Experimental results

| compound | unit cell volume [Å³], experimental |
|---|---|
| Li3As (hexagonal, P63/mmc, 8 atoms per cell) | 131 |
| C7H5Cl2N3 (P-1, 34 atoms per cell, 100 K, diffraction) | 409.7 |
| Rb3InSi5H2O14 (Cc, 100 atoms per cell, 298 K, diffraction) | 1425 |
| C5H5N2 (P-1, 24 atoms per cell, 298 K, diffraction) | 231.7 |
| Y2S3O12 (Pbcn, 68 atoms per cell, diffraction) | 1082 |
| Ba3Nb2O8 (R-3m, hexagonal axes, Z = 3, diffraction) | 674.3 |
| SbPdSe (P213, Z = 4, diffraction) | 252.2 |
| Pt2Sr (C15 Cu2Mg type, Fd-3m, 24 atoms per cell) | 470.4 |
| MnPH6NO5 (Pmn21, Z = 2, 21 K, diffraction) | 245.9 |
| SmIr4B4 (NdCo4B4 type, P42/n, 18 atoms per cell, X-ray diffraction) | 229 |
| Ca7Ge6 (Pnma, Z = 4, diffraction) | 1339 |
| GdScO3 (orthorhombic perovskite, Pnma, Z = 4, Pnma setting, powder X-ray diffraction) | 249.7 |